First-principles data

compound; symmetry; case; method; remark; result; observed
SnCo2Y2; Cmmm; -; DFT (r2SCAN); -; net magnetization 0.00 μB/atom; -
Ru3V3Si2; R3m; -; DFT (r2SCAN); -; bulk modulus B 255 GPa; -
RhNiCsF6; P312; -; hybrid DFT (HSE06); -; theoretical bandgap 4.61 eV; -
Cs2Sb; Pnma; -; r2SCAN+rVV10; -; "energy above the convex hull 0.0 meV per atom; cohesive energy of the solid 2.07 eV atom⁻¹; volumetric mass density 4.54 g/cm3; formation energy with SOC -0.619 eV atom⁻¹"; -
InO; I4/mmm; N on O's site; r2SCAN with HSE06 band edges; further charges may be stable; "number of unpaired electrons per defect of charge 0 1; number of unpaired electrons per defect of charge -1 0.00"; -
SnTaHf2; P4/mmm; -; DFT (r2SCAN); -; "imaginary part of the dielectric constant due to interband transitions at 3 eV 17; imaginary part of the dielectric constant due to interband transitions at 5 eV 12"; -
face-centered cubic Al(111) deposited on trigonal MgI2(0001); -; -; r2SCAN+rVV10; -; "shortest interatomic distance across the interface 3.73 Å; interface dipole (ID) 0.272 eV"; -
Sn2ZrSc3C2; P3m1; -; DFT (r2SCAN); -; "C11 218 GPa; C12 60.9 GPa; C13 53.1 GPa; C33 211 GPa; C44 67.8 GPa; C14 -4.2 GPa"; -
Y2CuInS4; Cmcm; at 300 K; DFT (r2SCAN); -; "lattice contribution to the thermal conductivity 1.1 W/(m K); lattice contribution to thermal conductivity in the isotopically pure limit 1.1 W/(m K); lattice thermal conductivity at a crystallite size of 100 nm 0.93 W/(m K); thermal diffusivity of the lattice 0.63 mm²/s; ρc_v 1.70 MJ/(m³ K); heat-capacity-weighted mean anharmonic linewidth relative to frequency (%) 4.2"; -
CaNiC2O6; R-3; temperature: 600 K; r2SCAN+U; -; "lattice contribution to the thermal conductivity 3.4 W/(m K); lattice contribution to thermal conductivity in the isotopically pure limit 3.4 W/(m K); lattice thermal conductivity at a crystallite size of 100 nm 2.9 W/(m K); thermal diffusivity of the lattice 1.1 mm²/s; ρc_v 3.25 MJ/(m³ K); heat-capacity-weighted mean anharmonic linewidth relative to frequency (%) 3.8"; -
AuFe2TlCl8; P-1; -; hybrid DFT (HSE06); -; theoretical bandgap 2.86 eV; -
SrUB2O6; R-3; -; hybrid DFT (HSE06); -; largest sphere-integrated U moment magnitude 1.71 μ_B; -
CdMg2O3; P-3m1; under 6 GPa; DFT (r2SCAN); without LO-TO splitting; ω_max(Γ) 628 cm⁻¹; -
CsICl4; C2/c; -; r2SCAN+rVV10 shifted to the HSE06 gap; -; "refractive index at 589 nm at 12° to the c axis 1.96; refractive index nb at 589 nm 2.06; refractive index at 589 nm in a direction 19° from the a axis 2.31"; -
K2FeSO4F3; Pbcn; -; r2SCAN+U; -; "one-dimensional rms displacement of K atoms at 0 K 0.066 Å; one-dimensional rms displacement of Fe atoms at 0 K 0.043 Å; one-dimensional rms displacement of S atoms at 0 K 0.047 Å; one-dimensional rms displacement of O atoms at 0 K 0.069 Å; one-dimensional rms displacement of F atoms at 0 K 0.068 Å"; -
Pt4Ta2Zr2SiGe3; Pm; 1/1 SL; PET-OMAD-S (machine-learned potential); -; enthalpy of formation -0.83 eV atom⁻¹; -
BaMg2As2O8; R-3; free holes; HSE06+SOC; -; "Seebeck coefficient at 600 K and a carrier concentration of 1e+18 cm⁻³ 781 μV K⁻¹; Seebeck coefficient at 600 K and a carrier concentration of 1e+19 cm⁻³ 583 μV K⁻¹; Seebeck coefficient at 600 K and a carrier concentration of 1e+20 cm⁻³ 386 μV K⁻¹; Seebeck coefficient at 600 K and a carrier concentration of 1e+21 cm⁻³ 198 μV K⁻¹"; -
HgTlSbS3; P21/m; -; r2SCAN+rVV10; -; "Tl 6s orbital occupancy per atom 1.9; Tl 6s-band center vs. VBM (occupied states) -4.45 eV; Tl 6p orbital occupancy per atom 1.0; Hg 5d orbital occupancy per atom 9.9; Hg 5d-band center vs. VBM (occupied states) -6.57 eV; Sb 5s orbital occupancy per atom 1.9"; -
4M-YSeF; -; negative charge carriers (e⁻); r2SCAN+SOC; -; "Seebeck coefficient at 900 K and a carrier concentration of 1e+18 cm⁻³ -712 μV K⁻¹; Seebeck coefficient at 900 K and a carrier concentration of 1e+19 cm⁻³ -514 μV K⁻¹; Seebeck coefficient at 900 K and a carrier concentration of 1e+20 cm⁻³ -316 μV K⁻¹; Seebeck coefficient at 900 K and a carrier concentration of 1e+21 cm⁻³ -122 μV K⁻¹"; -
Al4In3Sb7; R3m; -; hybrid DFT (HSE06); -; enthalpy of formation -0.25 eV atom⁻¹; -
MgKBO3; C2/c; -; DFT (PBEsol); -; "lowest optical phonon frequency at Γ (imaginary shown as negative) 93.72 cm⁻¹; direction-averaged optical dielectric constant 2.838; mean long-wavelength refractive index 1.685"; -
Bi2TlRbCs4; P-6m2; -; r2SCAN+rVV10; -; enthalpy of formation -0.41 eV atom⁻¹; -
ZnGdGe; P63/mmc; -; DFT (r2SCAN); -; enthalpy of formation -0.74 eV atom⁻¹; -
WTeS/PtSTe van der Waals heterostructure; -; -; HSE06 with r2SCAN's spin-orbit shift; -; "theoretical bandgap of the bottom layer 1.23 eV; theoretical bandgap of the top layer 1.65 eV"; -
GaMg2PN4; Pmn21; temperature: 600 K; DFT (r2SCAN); -; "lattice contribution to the thermal conductivity 18 W/(m K); lattice contribution to thermal conductivity in the isotopically pure limit 19 W/(m K); lattice thermal conductivity at a crystallite size of 100 nm 9.9 W/(m K); thermal diffusivity of the lattice 5.6 mm²/s; ρc_v 3.30 MJ/(m³ K); heat-capacity-weighted mean anharmonic linewidth relative to frequency (%) 1.3"; -
RuSbI; P213; -; hybrid DFT (HSE06); -; theoretical minimum direct band gap 1.29 eV; -
Y4Sb2TeSe; P2/m; -; r2SCAN+rVV10; -; "average Bader charge of Y 1.71 e; average Bader charge of Sb -1.86 e; average Bader charge of Te -1.52 e; average Bader charge of Se -1.58 e"; -
a-Si29Ca13O31.9N26.1; -; -; r2SCAN+rVV10; a learned potential made the glass; "glass-limit thermal conductivity at 300 K from Cahill's formula 1.2 W/(m K); Cahill–Pohl κ_min(T → ∞) 1.5 W/(m K); longitudinal acoustic (LA) sound velocity vLA 7.04 km s⁻¹; transverse elastic wave velocity 3.89 km s⁻¹"; -
Heusler FeCo2Si; -; -; SCAN; -; "DOS within ~0.2 eV of EF 0.204 states/eV per atom; mean Fermi velocity ⟨vF⟩ 7.949 10⁵ m/s; DOS spin polarization near EF 39.66 %; maximum site-projected spin moment 3.083 μ_B"; ordered moment 2.6 μB (L2_1 full Heusler, for Fe, 300 K, XMCD at L2)
ScMnFeSi2; I-4m2; -; r2SCAN+SOC; -; orbital moment of Sc for c-axis magnetisation -0.002 μ_B; -
Pb6InLa; Fm-3m; -; DFT (r2SCAN); -; net magnetization 0.00 μB/atom; -
MoHfGe; Pnma; -; DFT (r2SCAN); -; "hafnium electric field gradient (Vzz) 8.32 ×10²¹ V/m²; asymmetry parameter of the electric field gradient at Hf 0.41; Hf quadrupolar coupling constant CQ (absolute value) 678 MHz; Hf NQR frequency ν_NQR (highest line) 143 MHz; molybdenum electric field gradient (Vzz) -6.63 ×10²¹ V/m²; asymmetry parameter of the electric field gradient at Mo 0.63"; -